Calculations on hcp silver in #194 with DFT (LDA) yield an average volume per atom of 16.2 Å3/atom. As measured, it has a volume of 17.81 Å³/atom (diffraction). With r2SCAN0, we obtain for Pb3Sc5 in #193 a net spin moment of 0.00 μB/atom. Calculations on a-Sn0.12Ge0.16Se0.72 with r2SCAN+rVV10 (remark: a learned potential made the glass; this method failed its lab check; its conductivities tend to be low) yield a κ_AF(600 K) of 0.137 W m⁻¹ K⁻¹. With LDA+SOC, we obtain for CdPt5Si in #123 a D(E) averaged from about 0.2 eV below to about 0.2 eV above E_F of 0.606 states/eV per atom. With DFT (r2SCAN), we obtain for Al2CoFe in #74 a density of 5.81 g/cm^3, a crystal binding energy relative to isolated atoms of 4.52 eV atom⁻¹ and a density of states at the Fermi level of 0.451 per eV per atom. Calculations on Al3Zn2Zr3 in #63 with DFT (r2SCAN) yield an average interband ε₂ between 800 and 2500 nm of 36. With DFT (r2SCAN), we obtain for Ga3IrSr2 in #194 a color coordinate L* of 76, a CIELAB a* of -3, a CIELAB b* (+ yellow, − blue) of 3 and a C*_ab of 4. With r2SCAN-L, we obtain for Ca3Mg3Pd5AuGa6 in P31m (far pair) a D(E) averaged from about 0.4 eV below to about 0.4 eV above E_F of 0.399 states/eV per atom. Calculations on F12K4Mg3Mn in #229 with r2SCAN+U yield a magnetization of 0.22 T. Calculations on Pr2(C2O4)3·6H2O in P21/c with r2SCAN+rVV10 (remark: 4f levels left out) yield an energy above the convex hull of 29 meV/atom and a density of 2.75 g/cm^3. With HSE06 + spin-orbit coupling, we obtain for mobile electrons in GaMg2N4Sb in #31 a S (600 K, doping 1e+18 cm⁻³) of -387 uV/K, a S (600 K, doping 1e+19 cm⁻³) of -198 uV/K and a S (600 K, doping 1e+20 cm⁻³) of -64 uV/K. With DFT (r2SCAN), we obtain for Ag3CsTe3 in #223 an average volume per atom of 33.9 Å3/atom.